{"compound": "γ-magnesium silver antimonide", "method": "r2SCAN meta-GGA", "remark": "doubtful: differences from other cells or methods may come from unequal k-meshes, smearings or other settings", "mean linear thermal expansion coefficient at 300 K [10⁻⁶/K]": 17.35, "mean Grüneisen parameter at 300 K": 1.973, "measured": "linear thermal expansion coefficient 21 10⁻⁶/K (300 to 693 K, high-temperature powder X-ray diffraction)"}